First-principles data

According to r2SCAN+D3(BJ), Al₂As₂Ga₂SeSn (space group #5) (remark: doubtful: it includes the strain energy of another functional's geometry) has a formation energy of -0.4 eV atom⁻¹.

At the r2SCAN+rVV10 level, Ba₂IrNSn (space group #123) shows a formation energy of -0.6 eV atom⁻¹.

In experiments on Al3Hf2Zn3 (alloy, Pm-3m), the formation enthalpy is -360.8 kJ/mol (300 K, direct drop calorimetry). According to r2SCAN, Al₃Hf₂Zn₃ (space group #47) has a formation energy of -0.4 eV atom⁻¹.

According to r2SCAN, Y2PdCu (space group P21/m) has a formation energy of -0.6 eV atom⁻¹.

According to r2SCAN, pyrochlore neodymium hafnate has a formation energy of -3.8 eV atom⁻¹.

According to r2SCAN, MgN₂Zr (space group #166) has a formation energy of -1.6 eV atom⁻¹.

According to r2SCAN, Rb4Ti2NH2OF15 (space group P1) has a formation energy of -2.9 eV atom⁻¹.

At the r2SCAN level, F₆NaTcTl (space group #163) shows a formation energy of -2.5 eV atom⁻¹.